Calculated properties

## SrRhSi [P4/nmm, #129]
r2SCAN+rVV10 results
net spin moment: 0.00 Bohr magnetons per atom

## Ca3InN [Pm-3m, #221]
GGA-PBEsol results
computed band-gap energy: 0.00 eV

## TlAgSe [P6_3/mmc, #194]
r2SCAN meta-GGA results
net spin moment: 0.00 Bohr magnetons per atom

## Fe3(OH)Cl5 [Cm, #8]
r2SCAN+rVV10 results
maximum on-site magnetic moment: 3.42 Bohr magnetons
volume magnetization μ_0M: 0.00 T
FM stabilisation energy against the most favourable competing order: -1.2 meV per magnetic atom

## V [Im-3m]
r2SCAN meta-GGA results
remark: doubtful
resistivity ρ at 300 K: 33.0 μΩ-cm
lab value: resistivity 19.6 μΩ cm (electrical conductivity)

## scheelite-type caesium perrhenate
GGA-PBE results
ρ: 4.60 g/cm³
energy relative to the most stable decomposition products: -269 meV per atom
cohesive energy E_c: 5.47 eV per atom
lab value: CsReO4 (orthorhombic H0_4, Pnma): density 4.99 g/cm³

## AlCl3 (aluminum trichloride) [C2/m, #12]
r2SCAN+D4 results
cell volume per atom: 22.4 Å³/atom
lab value: volume 22.09 Å³/atom (diffraction)

## SrRhN [P42/mmc]
GGA-PBEsol results
electron-phonon-coupling-weighted log-average phonon energy: 20.8 meV
electron–phonon coupling constant times mean square phonon energy: 462 meV²

## KGaBr4 (potassium tetrabromogallate) [I4_1/a, #88]
r2SCAN+rVV10 results
ρ: 3.64 g/cm³
energy relative to the most stable decomposition products: 21 meV per atom
cohesive energy E_c: 2.98 eV per atom

## rock-salt lanthanum monotelluride, -3% biaxial strain in the (111) plane
GGA-PBEsol results
cell volume per atom: 32.2 Å³/atom
lab value: unstrained LaTe (Fm-3m): volume 33.11 Å³/atom (diffraction)

## SrLaFe2O6 [C2, #5]
r2SCAN meta-GGA results
maximum on-site magnetic moment: 3.45 Bohr magnetons
volume magnetization μ_0M: 0.00 T
modulus of the electron spin polarization P(E_F): 0.0 %
FM stabilisation energy against the most favourable competing order: -30 meV per magnetic atom

## zinc-blende AlAs [F-43m], at 2 GPa
GGA-PBEsol results
cell volume per atom: 22.3 Å³/atom
lab value: AlAs (F-43m) at ambient pressure: volume 22.67 Å³/atom (diffraction)

## Tl2MoCl6 [I4/mmm, #139]
r2SCAN+U results
maximum on-site magnetic moment: 1.43 Bohr magnetons
volume magnetization μ_0M: 0.00 T
FM stabilisation energy against the most favourable competing order: -4 meV per magnetic atom

## TiNi2Al4Si3 [I4/mmm, #139]
GGA-PBE results
net spin moment: 0.00 Bohr magnetons per atom

## ZrPtSi (010) [Pnma, #62], 7.8 Å film
GGA-PBEsol results
remark: doubtful: it includes the strain energy of another functional's geometry
surface energy σ: 2.54 J m-2

## cotunnite (lead dichloride) [Pnma, #62]
r2SCAN meta-GGA results
heat of formation: -1.39 eV per atom
lab value: formation enthalpy -1.242 eV per atom (at 298 K)